Simulation summary

Formula	Symmetry	Case	experiment	Method	Remark	Result
PbZn3S3Te	P3m1, no. 156	-	-	BEEF-vdW	-	volume 26.4 Å^3/atom
BaRhF5	P212121	at 300 K	-	r2SCAN	-	Λ_median of heat-carrying phonons 11 nm; median speed of heat-carrying phonons 1.9 km/s; median relaxation time τ of the heat carriers 4.5 ps
CaAlSi	P4/nmm, no. 129	-	-	rSCAN	doubtful: it includes the strain energy of another functional's geometry	formation enthalpy -0.36 eV/atom
TlFe2Br8	C2/m	-	-	r2SCAN+U+rVV10 shifted to the HSE06 gap	-	calculated blueshift of the absorption onset from the bandgap 0.03 eV; direct optical absorption onset E_onset at 10 μm⁻¹ 1.73 eV; direct optical absorption coefficient α at λ = 589 nm 23 per μm; photovoltaic efficiency limit of a 0.5 μm film from direct optical transitions 21.3 %
La2Au2In3	C2/m, no. 12	-	-	r2SCAN	-	Fermi-level DOS projected onto La 5d orbitals (per eV per La atom) 0.99; Fermi-level DOS projected onto La 4f orbitals (per eV per La atom) 0.11; Fermi-level DOS projected onto Au 5d orbitals (per eV per Au atom) 0.10; Fermi-level DOS projected onto In 5s orbitals (per eV per In atom) 0.055; Fermi-level DOS projected onto In 5p orbitals (per eV per In atom) 0.53
YRhPdGe2	P4/nmm	-	-	r2SCAN	-	Fermi-level DOS projected onto Y 4d orbitals (per eV per Y atom) 0.60; Fermi-level DOS projected onto Rh 4d orbitals (per eV per Rh atom) 0.30; Fermi-level DOS projected onto Pd 4d orbitals (per eV per Pd atom) 0.18; Fermi-level DOS projected onto Ge 4s orbitals (per eV per Ge atom) 0.055; Fermi-level DOS projected onto Ge 4p orbitals (per eV per Ge atom) 0.26
Ba5Pu2O12	P-1	-	-	r2SCAN	-	first-neighbor distance r(Pu–O) 1.97 Å; first-neighbor distance r(Ba–O) 2.52 Å
ZrTa2TiSi2	Cm	-	-	MACE-MPA-0 (machine-learned potential)	-	formation enthalpy -0.61 eV/atom
molybdenum trioxide	Cmcm, no. 63	neutral O monovacancy, 4c site (0, 0.22, 0.25), under O-rich conditions	-	r2SCAN+rVV10	Another defect let the crystal relax to a form that is 9 meV per atom lower, so the crystal is unstable at 0 K, and these numbers are for the undistorted form	formation energy without structural relaxation 3.79 eV; net moment change 0.0 μ_B
KRe4O8F13	C2, no. 5	-	-	r2SCAN+rVV10	-	first-neighbor distance r(Re–O) 1.67 Å; first-neighbor distance r(Re–F) 1.83 Å; first-neighbor distance r(K–F) 2.70 Å
RbDyS2	R-3m, no. 166	P incorporated on the S sublattice	-	r2SCAN+rVV10 with HSE06 band edges	4f levels left out	charge-state transition level (3+/2+) referenced to the VBM 0.41 eV; charge-state transition level (3+/2+) under the CBM 2.78 eV; charge-state transition level (2+/1+) referenced to the VBM 0.62 eV; charge-state transition level (2+/1+) under the CBM 2.57 eV; charge-state transition level (1+/0) referenced to the VBM 0.73 eV; charge-state transition level (1+/0) under the CBM 2.46 eV
Sr2Sb	I4/mmm, no. 139	p-type conduction	-	r2SCAN+SOC	The undoped crystal's own electrons and holes change the coefficient by 10 μV/K or more up to 10²⁰ per cm³ at 300 K, up to 10²¹ at 600 K and up to 10²¹ at 900 K, and the second set's often at heavier doping and lower temperature too. Those values, of which some even have their sign reversed, hang on the overlap, and on giving electrons and holes the same relaxation time. r2SCAN can close a real gap	S (300 K, doping 1e+19 cm⁻³) 5 μV K⁻¹; S (300 K, doping 1e+20 cm⁻³) 17 μV K⁻¹; S (300 K, doping 1e+21 cm⁻³) 9 μV K⁻¹
alpha-quartz SiO2	P3221	C on O's site next to S on O's site	-	HSE06	C_O–S_O(+3) may not be converged	E_bind (C_O^{2+} + S_O^{1+} ⇌ (C_O–S_O)^{3+}, isolated defects minus complex) 0.73 eV
rutile-type CaBr2	P42/mnm	-	-	r2SCAN+rVV10	has imaginary modes	lowest phonon frequency ω_min (imaginary shown as negative) -21 cm-1; largest phonon frequency in the Brillouin zone 263 cm-1; zone-center wavenumber νLO of the highest longitudinal mode 263 cm-1
MgIn4Sn	C2/c, no. 15	-	-	r2SCAN	-	first-neighbor distance r(In–In) 3.08 Å; first-neighbor distance r(Mg–Sn) 3.10 Å
Nb2CoIrSn2	Pm	-	-	HSE06	-	calculated direct gap Eg^dir 1.43 eV; calculated fundamental gap including spin–orbit effects 1.30 eV; calculated direct band gap with SOC 1.34 eV
Fe5GaP	P4/mmm, no. 123	neutral Fe-on-P antisite defect, supercell of 28 atoms	-	PBEsol	-	average DOS within approximately ±0.4 eV of the Fermi level 0.825 states/eV per atom; spin polarization near EF -34.77 %; M_tot per cell 44.15 μ_B; maximum local spin moment 2.402 μ_B
La2Ir4InAs3	P-4m2, no. 115	-	-	r2SCAN	-	ρλ product along the least favorable axis 22.2 ×10⁻¹⁶ Ω m²
α-MoSi2	I4/mmm	-	-	r2SCAN	-	magnetic moment per atom 0.00 Bohr magnetons per atom
Ag2Ga2Se3S	C2, no. 5	N incorporated on the Se sublattice, growth environment most conducive to this defect, lattice site 4c (0.24, 0.24, 0.27)	-	r2SCAN with HSE06 band edges	-	formation energy with the Fermi level at midgap 2.53 eV
non-crystalline 47.2ZnO·28.7MgO·21.5HfO2·2.6In2O3	-	-	-	r2SCAN+rVV10	a learned potential made the glass	phonon heat capacity Cv(500 K) in the harmonic approximation 0.506 J g⁻¹ K⁻¹; phonon heat capacity Cv(600 K) in the harmonic approximation 0.520 J g⁻¹ K⁻¹
EuAl2Te4	P4/nbm, no. 125	-	-	r2SCAN+rVV10	-	E(VB) − E(VB−1) in the spin channel of the valence-band maximum 0.00 eV; absolute energy difference between the majority- and minority-spin VBMs 1.39 eV
Ca6Pd5Ag	Cmmm, no. 65	-	-	HSE06	-	average DOS within approximately ±0.4 eV of the Fermi level 0.280 states/eV per atom
Ca3MgGa2	P4/mmm, no. 123	-	-	r2SCAN	-	first-neighbor distance r(Ca–Ga) 3.12 Å; first-neighbor distance r(Ca–Mg) 3.46 Å
Li2Mg2(SO4)3	Pbcn	interstitial H, in the growth that favours it most	-	r2SCAN with HSE06 band edges	-	formation energy with the Fermi level at midgap 1.92 eV
GaAl4P5	Imm2, no. 44	Al monovacancy, Wyckoff position 4d (0, 0.4, 0)	-	r2SCAN with HSE06 band edges	further charges may be stable	charge-state transition level (3+/1+) referenced to the VBM 0.81 eV; charge-state transition level (3+/1+) under the CBM 1.46 eV; charge-state transition level (1+/1-) referenced to the VBM 1.20 eV; charge-state transition level (1+/1-) under the CBM 1.07 eV
PdPtZn2	Fm-3m, no. 225	-	-	r2SCAN	-	mean Pd Bader volume 15.9 Å^3; mean Pt Bader volume 19.2 Å^3; mean Zn Bader volume 10.5 Å^3
V3Sn	P4/mmm, no. 123	-	V3Sn (Pm-3n): volume 15.35 Å³/atom (diffraction)	PBEsol	-	volume 14.8 Å^3/atom
Zr3Te5Se	R3, no. 146	-	-	r2SCAN+D3(BJ)	-	lowest zone-centre optic mode frequency (negative when imaginary) 68.03 cm-1
Cu3Pt	R-3m, no. 166	lattice parameters set to Cu3Ni values	unstrained Cu3Pt (disordered fcc (A1), Fm-3m): band gap 0 eV (metallic, no gap)	HSE06	-	calculated E_gap 0.00 eV
PtSi64	R-3m, no. 166	interstitial Mg	-	r2SCAN, against HSE06's band edges	-	position of the defect's donor level below E_CBM 0.41 eV; deepest defect level measured from the nearest band edge 0.41 eV
Na2Mo2O7	Cmce	-	-	r2SCAN	-	shear modulus G 27 GPa; Young's modulus 68 GPa